1. Nd5AsSe4(105) [Immm, orthorhombic]: r²SCAN E_vac − E_F 2.66 eV
2. Heusler AlHfCu2(100), top layer 2 Cu, then HfAl: r²SCAN E_vac − E_F 4.56 eV
3. ZrHfCSi(110) [P4/mmm, tetragonal], thickness t = 7.5 Å: MS-B86bl (remark: doubtful) E_vac − E_F 4.48 eV
4. RhFeNb6(110) [Pm-3, cubic]: r2SCAN+rVV10 E_vac − E_F 3.67 eV
5. Pd5CaAs2(100) [Immm, orthorhombic]: r²SCAN E_vac − E_F 4.35 eV
6. RhNiSc4(332) [I422, tetragonal]: r²SCAN E_vac − E_F 3.51 eV
7. ZnTi3N(10-10) [P63/mmc, hexagonal], thickness t = 4.9 Å: HSE06 E_vac − E_F 4.28 eV
8. Zn11Gd3(011) [Immm, orthorhombic], top layer half a plane of Zn, then Zn and Zn: r²SCAN E_vac − E_F 3.96 eV
9. W5Si3 [I4/mcm], (321) surface: r²SCAN E_vac − E_F 4.45 eV
10. BiAgBa(10-12) [P63/mmc, hexagonal], top layer AgBi, then 2 Ba: r2SCAN+rVV10 E_vac − E_F 3.42 eV
11. Pd5Ni(103) [P4/mmm, tetragonal], top layer Pd5Ni, then Pd5Ni: r²SCAN E_vac − E_F 5.03 eV
12. SbTeSe3 [P21/m], (10-1) surface, ending in 2 Se over Sb: r2SCAN+rVV10 E_vac − E_F 4.63 eV
13. Sc4Pd2AuZn [R-3m], (10-11) surface, ending in Pd over Sc: r²SCAN E_vac − E_F 3.68 eV
14. HfNi3Ge2 [P63/mmc], (10-10) surface, 3.5 Å film: r²SCAN E_vac − E_F 4.55 eV
15. Mn2CrGeC(110) [I4/mcm, tetragonal], top layer Mn2Ge2, then Mn: r²SCAN E_vac − E_F 4.20 eV
16. PbTe3(210) [P4/mmm, tetragonal]: r2SCAN+rVV10 E_vac − E_F 4.33 eV
17. AlV2B6(0001) [P6/mmm, hexagonal]: r²SCAN E_vac − E_F 4.86 eV
18. rhodium(0001) [R-3m, rhombohedral], thickness t = 4.4 Å: PBEsol E_vac − E_F 5.29 eV; vs observed: Rh (Fm-3m): work function 4.68 eV (thermionic emission)
19. AlRuTi2(001) [Pmma, orthorhombic]: PBEsol E_vac − E_F 4.55 eV
20. In3ZnRh3(11-20) [R-3m, rhombohedral], top layer RhZnIn, then Rh2In2: r²SCAN E_vac − E_F 4.57 eV
21. Mo4Nb2C5(131) [C2/m, monoclinic]: r²SCAN E_vac − E_F 4.05 eV
22. VSe2 [P63/mmc], sheet, 4 layers: HSE06+D3(BJ) (remark: doubtful) E_vac − E_F 5.58 eV; vs observed: VSe2 (P-3m1): work function 5 eV (film, 1 layer, 300 K, synchrotron photoemission)
23. Sc2SbTe(10-10) [P63/mmc, hexagonal]: r2SCAN+rVV10 E_vac − E_F 3.93 eV
24. Ti4VGa3 [I4/mmm], (314) surface: r²SCAN E_vac − E_F 3.84 eV